Computed values

With PBEsol+DMFT at 600 K with a fixed double counting, we obtain for NiLaLi (space group Pnma, #62) (double counting: fixed, bands: pbesol, kelvin: 600) a smaller of the magnetic-ion shares of the valence and conduction band edge states in DMFT, taken as 0 when no gap exists or a wide band sets it of 0.00 % and an electronic heat capacity coefficient by DMFT of 5.13 mJ/(mol K²).
With PBEsol+DMFT at 600 K with a fixed double counting, we obtain for AuBe5-type ZrNi5 (space group F-43m) a smaller of the magnetic-ion shares of the valence and conduction band edge states in DMFT, taken as 0 when no gap exists or a wide band sets it of 0.00 % and an electronic heat capacity coefficient by DMFT of 32.4 mJ/(mol K²). As measured, it has a Sommerfeld coefficient of 34.5 mJ/(mol K²) (AuBe5 type).
With r²SCAN+DMFT at 600 K with a fixed double counting, we obtain for Ti₇Te₈ (space group P3m1, #156) (double counting: fixed, bands: r2scan, kelvin: 600) a smaller of the magnetic-ion shares of the valence and conduction band edge states in DMFT, taken as 0 when no gap exists or a wide band sets it of 0.00 % and an electronic heat capacity coefficient by DMFT of 34 mJ/(mol K²).
With PBEsol+DMFT at 600 K with a fixed double counting, we obtain for SnTi₃N (space group Pm3̄m, #221) (double counting: fixed, bands: pbesol, kelvin: 600) a smaller of the magnetic-ion shares of the valence and conduction band edge states in DMFT, taken as 0 when no gap exists or a wide band sets it of 0.00 % and an electronic heat capacity coefficient by DMFT of 43.25 mJ/(mol K²).
With PBEsol+DMFT at 600 K with a fixed double counting, we obtain for Mn₃Ti₅C (space group P4/mmm, #123) (double counting: fixed, bands: pbesol, kelvin: 600) a smaller of the magnetic-ion shares of the valence and conduction band edge states in DMFT, taken as 0 when no gap exists or a wide band sets it of 0.00 % and an electronic heat capacity coefficient by DMFT of 32.4 mJ/(mol K²).
Calculations on Zn₄CoNd (space group P6̄m2, #187) with r²SCAN+DMFT at 600 K with a fixed double counting (remark: 4f levels left out) yield a smaller of the magnetic-ion shares of the valence and conduction band edge states in DMFT, taken as 0 when no gap exists or a wide band sets it of 0.00 % and an electronic heat capacity coefficient by DMFT of 12.36 mJ/(mol K²).
With PBEsol+DMFT at 600 K with a fixed double counting, we obtain for GaFe₃Ti₃Si₂ (space group P6̄2m, #189) (double counting: fixed, bands: pbesol, kelvin: 600) a smaller of the magnetic-ion shares of the valence and conduction band edge states in DMFT, taken as 0 when no gap exists or a wide band sets it of 0.00 % and an electronic heat capacity coefficient by DMFT of 59.4 mJ/(mol K²).
With PBEsol+DMFT at 600 K with a fixed double counting, we obtain for CoTa₂ (space group I4/mcm, #140) a smaller of the magnetic-ion shares of the valence and conduction band edge states in DMFT, taken as 0 when no gap exists or a wide band sets it of 0.00 % and an electronic heat capacity coefficient by DMFT of 5.85 mJ/(mol K²).
With r²SCAN+DMFT at 600 K with a fixed double counting, we obtain for GdCoAl4 (space group Pmma) a smaller of the magnetic-ion shares of the valence and conduction band edge states in DMFT, taken as 0 when no gap exists or a wide band sets it of 0.00 % and an electronic heat capacity coefficient by DMFT of 4.56 mJ/(mol K²).
Calculations on cobalt monoboride (CoB) (space group I4₁/amd, #141) (double counting: fixed, bands: r2scan, kelvin: 600) with r²SCAN+DMFT at 600 K with a fixed double counting yield a smaller of the magnetic-ion shares of the valence and conduction band edge states in DMFT, taken as 0 when no gap exists or a wide band sets it of 0.00 % and an electronic heat capacity coefficient by DMFT of 3.4 mJ/(mol K²). As measured, CoB (Pnma) has a Sommerfeld coefficient of 0.66 mJ/(mol K²).
With PBEsol+DMFT at 600 K with a fixed double counting, we obtain for VTi₂C₃ (space group Immm, #71) a smaller of the magnetic-ion shares of the valence and conduction band edge states in DMFT, taken as 0 when no gap exists or a wide band sets it of 0.00 % and an electronic heat capacity coefficient by DMFT of 5.58 mJ/(mol K²).
Calculations on orthorhombic nickel monosilicide (NiSi) (space group Pnma, #62) with PBEsol+DMFT at 600 K with a fixed double counting yield a smaller of the magnetic-ion shares of the valence and conduction band edge states in DMFT, taken as 0 when no gap exists or a wide band sets it of 0.00 % and an electronic heat capacity coefficient by DMFT of 1.2 mJ/(mol K²). In the lab, NiSi (Pnma) shows a Sommerfeld coefficient of 1.73 mJ/(mol K²).
With PBEsol+DMFT at 600 K with a fixed double counting, we obtain for GaNi₂Lu₆ (space group Immm, #71) a smaller of the magnetic-ion shares of the valence and conduction band edge states in DMFT, taken as 0 when no gap exists or a wide band sets it of 0.00 % and an electronic heat capacity coefficient by DMFT of 17.91 mJ/(mol K²).
With PBEsol+DMFT at 600 K with a fixed double counting, we obtain for GaCoMg (space group Imma, #74) (double counting: fixed, bands: pbesol, kelvin: 600) a smaller of the magnetic-ion shares of the valence and conduction band edge states in DMFT, taken as 0 when no gap exists or a wide band sets it of 0.00 % and an electronic heat capacity coefficient by DMFT of 15.48 mJ/(mol K²).
With r²SCAN+DMFT at 600 K with a fixed double counting, we obtain for HfNi5 (space group F-43m) a smaller of the magnetic-ion shares of the valence and conduction band edge states in DMFT, taken as 0 when no gap exists or a wide band sets it of 0.00 % and an electronic heat capacity coefficient by DMFT of 23.16 mJ/(mol K²).
With r²SCAN+DMFT at 600 K with a fixed double counting, we obtain for ZrNiGa (space group P-62c) (double counting: fixed, bands: r2scan, kelvin: 600) a smaller of the magnetic-ion shares of the valence and conduction band edge states in DMFT, taken as 0 when no gap exists or a wide band sets it of 0.00 % and an electronic heat capacity coefficient by DMFT of 2.79 mJ/(mol K²).